First-principles data

1. Rb2Pu2ZrS6 (space group C2/m): r2SCAN+rVV10 theoretical band gap 0.88 eV
2. KRbLaYTe4 (space group P2/m), biaxially strained by -1.6% in the (001) plane: HSE06 theoretical band gap 1.99 eV
3. scandium tellurate (Sc2TeO6) (space group P4_2/mnm): HSE06 theoretical band gap 4.35 eV
4. zinc indium telluride (ZnIn2Te4) (space group I-4): r2SCAN0 theoretical band gap 2.63 eV [expt.: band gap = 1.4 eV (roughly, a direct gap, at an unstated temperature, by optical absorption)]
5. Sc2GaN3 (space group P2/m), in the Sc2AlN3 lattice: optPBE-vdW theoretical band gap 0.68 eV
6. Na2V3F8 (space group C2/m): r2SCAN+U theoretical band gap 2.51 eV
7. Ca2HgO2I2 (space group C2/m): HSE06 theoretical band gap 3.28 eV
8. ordered MgS0.5Te0.5 (space group Pmc2_1): HSE06 theoretical band gap 3.01 eV
9. BaMn2Sn2 (space group I4/mmm), [100]–[001] shear strain: +1.5%: PBEsol theoretical band gap 0.00 eV
10. ScxY1−xVO4 (x = 0.125) (space group I4_1/amd), random substitutional alloy: HSE06 theoretical band gap 4.44 eV
11. A-type Y2O3 (space group P-3m1): HSE12 theoretical band gap 6.24 eV [expt.: Y2O3 (Ia-3): band gap = 5.6 eV (approximate)]
12. 2H-barium cobaltate (space group P6_3/mmc): HSE06 theoretical band gap 2.70 eV